DFT results

YSc$_{4}$GaN$_{6}$ (P3m1, no. 156)
functional: MACE-MPA-0 (machine-learned potential)
bulk modulus B: 183 GPa

LiIn$_{2}$SbTe$_{2}$ (I$\bar{4}$m2, no. 119), ε$_{biax}$ = +1.5% in the (110) plane, all other strains zero
functional: r2SCAN
lowest zone-center optical phonon frequency (negative if imaginary): 40.54 cm-1

Ba$_{4}$Zn$_{3}$Al (Pmm2, no. 25)
functional: r2SCAN
G: 10.9 GPa
elastic modulus (E): 28.2 GPa
Poisson's ratio: 0.30
calculated density: 4.54 g cm⁻³
bulk modulus (K): 23.3 GPa
Ranganathan–Ostoja-Starzewski anisotropy index: 0.95

zinc(II) oxide (ZnO), (V$_\text{O}$ + V$_\text{O}$) complex
functional: HSE06
remark: v_O–v_O(+4) may not be converged
metastable trap level E$_{t}$ − E$_{v}$ (+3/+4): 1.08 eV
metastable trap depth E$_{c}$ − E$_{t}$ (+3/+4): 1.45 eV

MgFe$_{3}$(PO$_{4}$)$_{3}$ (P1, no. 1)
functional: r²SCAN+U
volume: 13.7 Å³ per atom

La$_{3}$Ag$_{3}$Bi$_{4}$ (I$\bar{4}$3d, no. 220)
functional: MACE-MPA-0 (machine-learned potential)
remark: without LO-TO splitting
highest Γ-point phonon frequency: 145 cm-1

cubic CuCl(110) deposited on tetragonal CuGaS$_{2}$(110)
functional: r²SCAN+rVV10 with HSE06 band edges
remark: this method missed its lab check
valence band offset E$_{v}$(CuCl) − E$_{v}$(CuGaS$_{2}$): 0.01 eV
conduction band offset E$_{c}$(CuCl) − E$_{c}$(CuGaS$_{2}$): 0.19 eV

rhombohedral As(0001) deposited on orthorhombic Ca$_{2}$Sn(101)
functional: r²SCAN+rVV10
shortest distance across the interface: 2.63 Å
interface dipole barrier: 1.35 eV

Zr$_{6}$RuIr (I4/mmm, no. 139)
functional: r2SCAN
ħω_p: 3.84 eV
Fermi velocity v$_{F}$ (rms): 3.92 ×10⁵ m/s
electrical resistivity times electron MFP: 14.2 ×10⁻¹⁶ Ω m²
minimum plasma frequency: 2.85 eV
plasma frequency along the direction where it is highest: 4.25 eV
ρ$_{0λ}$ along the best axis: 11.5 ×10⁻¹⁶ Ω m²

PuMgBe2H8 (P-3)
functional: HSE06
theoretical energy band gap: 0.36 eV

CoPt$_{2}$Se$_{6}$ (C2/m, no. 12)
functional: r²SCAN+rVV10
ħω_p: 2.18 eV
Fermi velocity v$_{F}$ (rms): 3.37 ×10⁵ m/s
electrical resistivity times electron MFP: 38.2 ×10⁻¹⁶ Ω m²
minimum plasma frequency: 1.50 eV
plasma frequency along the direction where it is highest: 2.71 eV
ρ$_{0λ}$ along the best axis: 26.8 ×10⁻¹⁶ Ω m²

AlSbO3 (R-3)
functional: r²SCAN+rVV10
in-plane (ab) hole effective mass: 0.64 m_0
m*$_{h}$,∥c: 0.81 m_0

mercury(II) metavanadate (HgV$_{2}$O$_{6}$) (C2/m, no. 12)
functional: r²SCAN+U
volume: 12.6 Å³ per atom
experimental value: HgV2O6 (Pbca): volume = 11.69 Å³/atom (293 K, diffraction)

C12H12Cu2N2O10 (P-1)
functional: HSE06
theoretical energy band gap: 2.54 eV

RbKPdCl4 (Pmmm)
functional: r²SCAN+rVV10 shifted to the HSE06 gap
direct optical absorption onset E$_{onset}$ at 1 μm⁻¹: 4.53 eV
theoretical energy difference ΔE (absorption onset minus band gap): 1.37 eV
direct optical absorption onset E$_{onset}$ at 10 μm⁻¹: 4.85 eV
direct optical absorption coefficient α at λ = 589 nm: 0.00 per μm
ideal PCE at 0.5 μm absorber thickness (direct transitions only): 0.2 %

KPbVCl$_{6}$ (P312, no. 149)
functional: r²SCAN+U+rVV10
saturation magnetization: 0.088 T